When triclinic LaNiO$_2$(O$_2$) in P$\bar{1}$ is calculated with r²SCAN+U (remark: without LO-TO splitting), the highest Γ-point phonon frequency is 877 cm⁻¹. When orthorhombic Pb$_3$ZnSeTe$_3$ in Amm2 is calculated with PBEsol (remark: without LO-TO splitting), the highest Γ-point phonon frequency is 152 cm⁻¹. In experiments on SO2 (Aea2), the highest zone-centre phonon is 1322 cm⁻¹ (infrared absorption). When orthorhombic SO$_2$ in Aea2 is calculated with PBEsol+D3(BJ) (remark: without LO-TO splitting), the highest Γ-point phonon frequency is 1278 cm⁻¹. When rhombohedral Ta$_2$MoN$_3$ in R32 is calculated with r2SCAN (remark: without LO-TO splitting), the highest Γ-point phonon frequency is 580 cm⁻¹. We ran LDA on Sr2SnI6 in C2/m (+3% biaxial strain in the (001) plane, other dimensions held) (remark: without LO-TO splitting) and found that its highest Γ-point phonon frequency is 146 cm⁻¹. We ran r2SCAN on ReO3-type AlF$_3$ (remark: without LO-TO splitting) and found that its highest Γ-point phonon frequency is 666 cm⁻¹. We ran r2SCAN on monoclinic Co$_2$SbAsO$_2$ in P2$_1$ (remark: without LO-TO splitting) and found that its highest Γ-point phonon frequency is 565 cm⁻¹. We ran r²SCAN+rVV10 on orthorhombic InAlSeS$_2$ in Cmc2$_1$ (remark: without LO-TO splitting) and found that its highest Γ-point phonon frequency is 481 cm⁻¹.